According to LDA, SSeTe2Zn4 (space group #38) has a lowest optical phonon at the zone centre (negative if imaginary) of 44.39 cm⁻¹.
At the r2SCAN level, Au3Nb2Pd4 (space group #12) shows a formation energy of -0.33 eV per atom.
According to r²SCAN+rVV10, K(100) (Im-3m) on a Bi2TeO5(100) (Aem2) substrate has a shortest distance across of 2.63 Å and an interface dipole of -0.65 eV.
At the LDA level, As7K2Ni12 (space group #174) (compare: mixture) shows a volume in LDA of 13.31 Å³ per atom and a formation energy in LDA of -0.325 eV per atom. Measurements on it find a volume of 13.72 Å³/atom (diffraction).
At the r2SCAN level, BiLuO6Sr2 (space group #14) shows an electronic permittivity of 4.38, an ionic permittivity of 14.0, a refractive index of 2.09, a birefringence of 0.013, a reflectance below the gap of 0.125 and an electronic polarisability of 18.3 Å³ per formula unit.
At the PBEsol level, InMgNi2 (space group #194) shows a lowest optical phonon at the zone centre (negative if imaginary) of 88.44 cm⁻¹, a resistivity from phonons at 300 K (in the basal plane) of 11.52 μΩ cm, a resistivity from phonons at 300 K (along c) of 10.03 μΩ cm, an electron-phonon coupling constant λ of 0.334 and an electrons' mean free path at 300 K of 9.403 nm.
According to r²SCAN+rVV10, Mo2C(101) (Pbcn) on an AlSb(110) (F-43m) substrate (remark: this method failed a lab check: work of separation) has a work of separation of 2.52 J/m².
According to r2SCAN, GeO12S3Zn (space group #161) has an elastic constant (C11) of 103 GPa, an elastic constant (C12) of 28.5 GPa, an elastic constant (C13) of 77.3 GPa, an elastic constant (C33) of 187 GPa, an elastic constant (C44) of 56.8 GPa and an elastic constant (C14) of -14.2 GPa.
At the r2SCAN level, Al2AsGa2PSb2 (space group #5) (remark: without LO-TO splitting) shows a highest zone-center phonon of 403 cm⁻¹.
At the r2SCAN level, Al2As5B2Ga (space group #160) shows an electron effective mass of 0.23 electron masses.
According to r2SCAN, AlIrSc4 (space group #216) has a nearest neighbours (Sc–Ir) of 2.61 Å, a nearest neighbours (Al–Al) of 2.86 Å and a nearest neighbours (Sc–Al) of 3.04 Å.
According to r2SCAN, AlB2Mg2Rh5 (space group #127) has a field gradient Vzz (Mg) of -0.44 ×10²¹ V/m², a field gradient's asymmetry (Mg) of 0.35, a quadrupole coupling size (Mg) of 2.12 MHz, a highest NQR line (Mg) of 0.621 MHz, a field gradient Vzz (Al) of 0.67 ×10²¹ V/m² and a field gradient's asymmetry (Al) of 0.00.
At the r2SCAN level, the (100) surface of Ta9VO25 (space group I-4) (ending in O over Ta (out of TaO), O (out of TaO2), half a plane of O, TaO (out of TaO2), O (out of TaO) and O) shows a filled surface states above valence top of 0.52 eV and a tensile surface stress averaged over directions of 2.6 N/m.
According to HSE06, a Mg self-interstitial in ordered Mg0.75Zn0.25O (space group #65) (remark: further charges may be stable) has a transition level above valence band (+2/+1) of 4.61 eV and a transition level below conduction band (+2/+1) of 0.68 eV.
According to r²SCAN+rVV10, C20H8CoN6S8 (space group P-1) has a magnetisation of 0.020 T.
At the r2SCAN level, IrSc5 (space group #12) shows a lowest optical phonon at the zone centre (negative if imaginary) of 97.44 cm⁻¹.
At the r²SCAN with spin–orbit coupling level, CuAsS2 (space group Pnma) (remark: The undoped crystal's own electrons and holes change the coefficient by 10 μV/K or more up to 10¹⁹ per cm³ at 600 K and up to 10²⁰ at 900 K, and the second set's often at heavier doping and lower temperature too. Those values, of which some even have their sign reversed, hang on the gap, and on giving electrons and holes the same relaxation time. r2SCAN usually makes a gap too narrow) shows a undoped Seebeck coefficient (a, 300 K) of 247 μV/K, a undoped Seebeck coefficient (a, 600 K) of 208 μV/K, a undoped Seebeck coefficient (a, 900 K) of 206 μV/K, a undoped Seebeck coefficient (b, 300 K) of -449 μV/K, a undoped Seebeck coefficient (b, 600 K) of -349 μV/K and a undoped Seebeck coefficient (b, 900 K) of -285 μV/K.
At the r2SCAN level, C4CaLa2Ru (space group #12) shows an electrons per atom (filled shells, La 5d) of 1.9, a band centre from the Fermi level (filled shells, La 5d) of -2.79 eV, an electrons per atom (filled shells, La 4f) of 0.2, a band centre from the Fermi level (filled shells, La 4f) of -2.21 eV, an electrons per atom (filled shells, Ru 4d) of 7.5 and a band centre from the Fermi level (filled shells, Ru 4d) of -1.92 eV.
According to r²SCAN with HSE06 band edges, F on S's site in Ag4HgGe2S7 (space group Cc) (site 4a at 0.39 0.19 0.61) has a transition level above valence band (+1/-1) of 1.46 eV and a transition level below conduction band (+1/-1) of 0.17 eV.
According to r²SCAN with spin–orbit coupling, holes in MgGa2TeO6 (space group C2/c) has a Seebeck coefficient at 600 K (doping 1e+18 per cm³) of 814 μV/K, a Seebeck coefficient at 600 K (doping 1e+19 per cm³) of 615 μV/K, a Seebeck coefficient at 600 K (doping 1e+20 per cm³) of 417 μV/K and a Seebeck coefficient at 600 K (doping 1e+21 per cm³) of 217 μV/K.
At the r2SCAN level, CuGdO2 (space group #194) shows a bulk over shear modulus of 3.81, a longitudinal sound speed of 5.03 km/s, a transverse sound speed of 2.22 km/s, a mean sound speed of 2.50 km/s, a Debye temperature of 296 K and a minimum lattice thermal conductivity of 0.83 W/(m K).
According to r2SCAN, Li3YCu8 (space group R3m) has a density of 6.05 g/cm³, an energy above competing phases of 15 meV/atom, a cohesive energy of 3.43 eV/atom and a states at Fermi level of 0.39 per eV per atom.
At the r2SCAN level, CSZr2 (space group #160) shows a sunlight absorbed by an opaque piece of 51 %, a daylight through a 10 nm film of 38 %, a width of hyperbolic range of 0.00 eV and a mean interband ε2 from 800 to 2500 nm of 32.
According to r2SCAN, Ga2HfPt4Sc (space group #187) has an electrons per atom (filled shells, Ga 4s) of 1.2, a band centre from the Fermi level (filled shells, Ga 4s) of -7.20 eV, an electrons per atom (filled shells, Ga 4p) of 2.4 and a band centre from the Fermi level (filled shells, Ga 4p) of -3.78 eV.
At the r2SCAN level, Zr3Pd4Cu2 (space group C2/m) shows a nearest neighbours (Cu–Cu) of 2.65 Å and a nearest neighbours (Zr–Pd) of 2.72 Å.
At the r2SCAN level, Ba3MgO9Sn2 (space group #164) shows a formation energy of -2.35 eV per atom.
At the r2SCAN level, Mn5NiS8 (space group #216) shows a unscreened plasma energy of free electrons of 1.96 eV, a lowest plasmon of 20.42 eV, a sunlight absorbed by an opaque piece of 61 %, a daylight through a 10 nm film of 44 % and a mean interband ε2 from 800 to 2500 nm of 16.
At the r²SCAN+rVV10 level, Ba2In2Sb4Sr (space group #12) shows a plasma frequency of 0.96 eV, a rms Fermi velocity of 3.72 ×10⁵ m/s, a resistivity times mean free path of 209 ×10⁻¹⁶ Ω m², a lowest plasma frequency of 0.63 eV, a highest plasma frequency of 1.17 eV and a resistivity times mean free path along best axis of 159 ×10⁻¹⁶ Ω m².
According to r2SCAN, Cu3Te2 (space group #113) has a plasma frequency of 2.83 eV, a rms Fermi velocity of 2.82 ×10⁵ m/s, a resistivity times mean free path of 18.9 ×10⁻¹⁶ Ω m², a lowest plasma frequency of 2.59 eV, a highest plasma frequency of 2.94 eV and a resistivity times mean free path along best axis of 17.4 ×10⁻¹⁶ Ω m².
According to r2SCAN, Ba3In2NpO9 (space group #164) has an electron effective mass of 25.00 electron masses.
At the r2SCAN level, BaAgAuZn (space group R3m) shows a bulk modulus of 50 GPa.
At the r2SCAN level, Ag2Sn3Sr3 (space group #63) shows a states at the Fermi level per eV per atom of its element (Sr 4d) of 0.36, a states at the Fermi level per eV per atom of its element (Ag 4d) of 0.072, a states at the Fermi level per eV per atom of its element (Sn 5s) of 0.018 and a states at the Fermi level per eV per atom of its element (Sn 5p) of 0.67.